Simulation summary

ilmenite NiTiO3 (R-3) was studied in derived from a Pourbaix diagram (r2SCAN+U, with tabulated energies of ions and oxides), where its largest driving force per Ni atom to decompose in water at pH 14 from 0.6 to 1.5 V equals 0.32 eV.